Calculations on wurtzite boron monophosphide (P6_3mc, #186) with HSE yield a theoretical E_gap of 1.70 eV. When BP (F-43m) is measured, the band gap is 2.2 eV (powder, optical spectroscopy).

With r²SCAN+D4, we obtain for gamma-CuBr (F-43m) a theoretical E_gap of 0.93 eV. Experiment gives CuBr (F-43m) a band gap of 2.98 eV (zincblende).

With r²SCAN, we obtain for indium(III) nitride (remark: doubtful: the gap is so narrow that the bands may be crossed or inverted) a theoretical E_gap of 0.12 eV. Measurements on InN (P63mc) find a band gap of 0.7 eV (approximate).

With HSE, we obtain for vacancy-ordered double perovskite rubidium hexachlorostannate(IV) (Fm-3m, #225) a theoretical E_gap of 3.91 eV. When Rb2SnCl6 (Fm-3m) is measured, the optical gap is 4.42 eV (powder, diffuse reflectance).